DFT results

perovskite BiInO3 [#33] by r²SCAN -> lowest zone-center optical phonon frequency (negative if imaginary) 62.68 cm^-1
InLa2Sn8 [#123] by r²SCAN -> σ_abs/V for a small spherical nanoparticle in water at λ = 400–700 nm 12 μm²/μm³, σ_abs/V for a small spherical nanoparticle in water at λ = 700–1350 nm 2.7 μm²/μm³
GaInLa [#74] by r²SCAN -> CIELAB lightness L* 72, CIE a* 2, b* coordinate in CIELAB colour space -3, colour coordinate C* (CIELAB) 4
In3MgPd4 [#139], neutral Pd antisite on the Mg site, 32-atom supercell by r²SCAN -> near-Fermi-level density of states (DOS, window half-width ≈ 0.4 eV) 0.344 states/eV per atom
Fe3Cr2Ti(PO4)6 [P1] by HSE06 -> largest unsigned sphere-projected magnetic moment among iron sites 4.03 μ_B, largest unsigned sphere-projected magnetic moment among chromium sites 3.23 μ_B
Cl6Hg3PaTe2 [#14] by r²SCAN+rVV10 -> energy above the convex hull 0.0 meV atom⁻¹, atomisation energy per atom 3.13 eV/atom, D_calc 5.87 g/cm3, ΔE_f with SOC -1.297 eV/atom
GeIn2SiSr3 [#44] by r²SCAN -> modulus of elasticity in shear 29.2 GPa, E-modulus 70.9 GPa, Poisson ratio 0.22, D_calc 4.63 g/cm3, hydrostatic bulk modulus 40.9 GPa, elastic anisotropy index Aᵁ 0.22
sigma-AlTa2 by r²SCAN -> F_vib including zero-point energy at 50 K 35 meV atom⁻¹, F_vib including zero-point energy at 100 K 32 meV atom⁻¹, F_vib including zero-point energy at 200 K 14 meV atom⁻¹, F_vib including zero-point energy at 298 K -14 meV atom⁻¹, F_vib including zero-point energy at 600 K -141 meV atom⁻¹, F_vib including zero-point energy at 1000 K -368 meV atom⁻¹
monoclinic Ba2BiO6Sb by M06-SX -> calculated band gap E_g 3.24 eV
Br2Ge2O [#12] by r²SCAN+rVV10 shifted to the HSE06 gap -> direct absorption edge (α = 1 μm⁻¹) 3.48 eV, calculated offset of the absorption onset above the band gap 0.09 eV, direct absorption edge (α = 10 μm⁻¹) 3.57 eV, direct-transition absorption coefficient α(589 nm) 0.00 per μm, η_max of an ideal 0.5 μm thick solar cell (direct transitions only) 1.4 %
α-Bi2Pd [#12] by r²SCAN -> energy width ΔE of the hyperbolic window 0.00 eV, average interband contribution to Im(ε) in the 800–2500 nm range 50
MgVO(AsO4) [P212121] by HSE06 -> calculated smallest direct gap 3.11 eV
CoInO5Te [#14] by r²SCAN+U+rVV10 -> calculated smallest direct gap 1.71 eV
CaRh3B2 [P6/mmm] by r²SCAN -> interband contribution to ε_2 at 3 eV 10, interband contribution to ε_2 at 5 eV 7.1
monoclinic beta-MoO3, T/K = 600 by r²SCAN -> median mean free path of heat carriers 2.0 nm, median speed of heat-carrying phonons 3.0 km s⁻¹, median heat-carrier lifetime 0.70 ps
K2Sn2O3 [I213] by r²SCAN -> frequency of the highest phonon mode 704 cm^-1, ω_LO,max at Γ 701 cm^-1, mean phonon frequency 220 cm^-1, Debye characteristic temperature from the first moment of the phonon spectrum 421 K, largest gap in the phonon spectrum 225 cm^-1, vibrational zero-point energy 40.8 meV atom⁻¹
LaO3Pt [#57] by HSE06 -> largest unsigned sphere-projected magnetic moment among platinum sites 0.46 μ_B, largest unsigned sphere-projected magnetic moment among oxygen sites 0.19 μ_B
BaHNSr [#186], constrained to the BaCaNH lattice by DD-r²SCANH -> onset energy of strong light absorption (abs. coeff. 10/μm) 3.030 eV, optical reflectivity at a wavelength of 589 nm 19.99 %, index of refraction at 589 nm 2.618, Im(ñ) at 589 nm 0.000, index of refraction at 193 nm 1.555, Im(ñ) at 193 nm 1.540
P63/mmc Co(0001)/F-43m CdS(110) interface by r²SCAN+rVV10 (remark: this method failed a lab check: work of separation) -> W_sep 1.55 J m-2
KAlO2 [P63/mmc] by MACE-MPA-0 (machine-learned potential) -> V/N 11.5 A^3/atom [measured: KAlO2 (Pbca): volume = 14.35 Å³/atom (300 K, diffraction)]
anglesite (O4PbS) [#62], (0 0 1) facet, outermost layer O, subsurface O and Pb by r²SCAN -> E_surf 0.34 J m-2
HgZn4SeTe4 [Cm], (010) surface, 4.3 Å film by HISS -> surface ionisation energy 6.19 eV
Ba3Sn4Zn4 [#71], tin-119 Mössbauer spectra by r²SCAN -> ⟨δ⟩ relative to CaSnO3 or SnO2 1.87 mm/s
Ba2O8Sn3 [#12], -1.5% equibiaxial strain in (001) by r²SCAN (remark: without LO-TO splitting) -> highest-frequency Γ mode without LO–TO splitting 622 cm^-1